DFT results

Q: What does PBEsol give for magnesium germanium nitride (MgGeN$_{2}$) in R-3m (+0.8% [0001] uniaxial strain)?
A: The ⟨ε$_{⊥}$⟩ is -0.071 %.

Q: What does r2SCAN+U+rVV10 give for K$_{2}$FeBr$_{4}$ in I-42m?
A: The formation energy from the elements is -1.36 eV/atom.

Q: What does PBE give for Nd4O4BrCl3 in P4mm?
A: The theoretical density is 5.87 g/cm³ and the energy relative to the most stable decomposition products is 10 meV/atom.

Q: What does HSE06 with spin-orbit coupling give for CaBi$_{2}$Te$_{2}$Se$_{2}$ in R-3m?
A: The computed energy gap is 0.29 eV.

As measured, MoIr (Pmma) has a volume of 14.64 Å³/atom (diffraction).
Task: estimate the r2SCAN result for B19 MoIr in Pmma.
Answer: V/N 14.7 Å³/atom

Task: estimate the PET-OMAD-S (machine-learned potential) result for fluorite-type PtAl2 in Fm-3m.
Answer: bulk elastic modulus 133 GPa

Task: estimate the GW (G0W0@PBE) result for ScInN2 in P-4m2 (+2% biaxial strain in the (001) plane).
Answer: computed direct gap E$_{g}$,dir 2.737 eV

Task: estimate the PBE result for V$_{4}$SiB$_{4}$ in Immm.
Answer: magnetization M 0.00 Bohr magnetons per atom

Task: estimate the HSE06 result for HgAl2O4 in Fd-3m.
Answer: computed energy gap 2.92 eV

Task: estimate the r2SCAN+rVV10 result for RbNbBrCl5 in P1.
Answer: magnetization M 0.00 Bohr magnetons per atom

Q: What does vdW-DF-cx give for CuTaO$_{3}$ in R-3c?
A: The magnetization M is 0.00 Bohr magnetons per atom.

Q: What does PET-OMat-S (machine-learned potential) give for AlBNAs in R3m ((0001)-plane biaxial strain: -3%)?
A: The V/N is 12.0 Å³/atom.

Measurements on ZnO (P63mc) find a band gap of 3.2 eV (300 K).
Q: What does HSE06@PBE give for zinc oxide (ZnO) in P4$_{2}$/mnm?
A: The computed direct gap E$_{g}$,dir is 2.583 eV.

Task: estimate the HSE06 result for CsCuO in Cmcm.
Answer: computed energy gap 2.20 eV

Q: What does HSE06 give for SnI$_{2}$·2H$_{2}$O in I-4m2?
A: The computed E$_{g}$ (direct) is 1.49 eV.

Q: What does PBEsol give for PdTa$_{2}$S$_{6}$ in C2/m?
A: The magnetization M is 0.00 Bohr magnetons per atom.

Q: What does revTPSS give for KMgP in P4/nmm?
A: The V/N is 25.2 Å³/atom.

Q: What does r2SCAN give for BeB$_{2}$C$_{2}$ in P-4n2?
A: The theoretical density is 2.90 g/cm³, the energy relative to the most stable decomposition products is 248 meV/atom and the cohesive energy (E$_{coh}$) is 6.18 eV/atom.

Task: estimate the r2SCAN+rVV10 result for Al$_{2}$TaO$_{4}$(PO$_{4}$) in P222$_{1}$.
Answer: magnetization M 0.00 Bohr magnetons per atom

Task: estimate the r2SCAN+rVV10 result for Ti$_{2}$Be in P4/mmm (remark: the magnetic order is undecided).
Answer: maximum magnetic moment on an individual atom 0.62 μB, magnetic polarization J 0.00 T, absolute DOS spin polarization at E$_{F}$ 0.0 % and energy by which FM order is favored over the best competing order -0.6 meV per magnetic atom

Task: estimate the PBE+D3(BJ) result for an isolated sheet of Ge$_{2}$CO$_{2}$ in I-4m2 (3-layer).
Answer: cleavage energy E$_{cl}$ 0.38 J m⁻²

Task: estimate the r2SCAN result for La$_{2}$AgRuO$_{6}$ in Pnnm.
Answer: maximum magnetic moment on an individual atom 1.57 μB, magnetic polarization J 0.00 T and energy by which FM order is favored over the best competing order -3.3 meV per magnetic atom

Task: estimate the PBEsol result for RbBiS$_{2}$ in R-3m.
Answer: theoretical density 5.311 g/cm³, average nearest-neighbor distance ⟨d$_{NN}$⟩ 2.951 Å, unit-cell edge length a 4.120 Å, lattice parameter c 22.88 Å and average nearest-neighbor distance at the 6-coordinate Rb site 3.282 Å

Task: estimate the PBE+D3(BJ) result for an isolated sheet of skippenite (Bi$_{2}$Se$_{2}$Te) in R-3m (2-layer).
Answer: cleavage energy E$_{cl}$ 0.43 J m⁻²

Task: estimate the r2SCAN result for Co3O2F4 in C2/m.
Answer: maximum magnetic moment on an individual atom 2.74 μB, magnetic polarization J 0.37 T and energy by which FM order is favored over the best competing order -144 meV per magnetic atom

Task: estimate the r2SCAN result for rubidium germanium iodide (RbGeI$_{3}$) in R3c.
Answer: ion-clamped dielectric constant (r²SCAN) 5.03

Task: estimate the r2SCAN result for Cu$_{2}$Mg$_{3}$Ni$_{2}$O$_{8}$ in C2/m.
Answer: maximum magnetic moment on an individual atom 1.65 μB, magnetic polarization J 0.00 T and energy by which FM order is favored over the best competing order -3 meV per magnetic atom

Task: estimate the r2SCAN result for Na$_{2}$MnGeS$_{4}$ in I-4.
Answer: maximum magnetic moment on an individual atom 4.17 μB, magnetic polarization J 0.00 T and energy by which FM order is favored over the best competing order -11 meV per magnetic atom

Q: What does r2SCAN+D4 give for GaTeBr in Pnnm?
A: The formation energy from the elements is -0.68 eV/atom.

Q: What does r2SCAN+U give for Ni$_{2}$(BO$_{3}$)F in Pna2$_{1}$ (remark: the magnetic order is undecided)?
A: The maximum magnetic moment on an individual atom is 1.72 μB, the magnetic polarization J is 0.00 T and the energy by which FM order is favored over the best competing order is -6 meV per magnetic atom.

Task: estimate the r2SCAN with spin-orbit coupling result for CsKPdI$_{6}$ in F-43m.
Answer: CBM spin splitting (r2SCAN) 0.000 meV, r2SCAN spin splitting at the valence band maximum 0.000 meV, coefficient of the k-linear term in the conduction-band-edge spin splitting calculated with r2SCAN 0.01 eV Å and valley splitting Δ$_{v}$ of the valence band edge at the r²SCAN level 0.000 meV

Task: estimate the r2SCAN+rVV10 result for cadmium chloride (CdCl$_{2}$) in Pnnm (temperature: 300).
Answer: proportion of heat-carrying phonon scattering due to four-phonon interactions in an r2SCAN BTE calculation at room temperature 14 % and Λ$_{50}$ at room temperature (phonon BTE, r2SCAN) 10.1 nm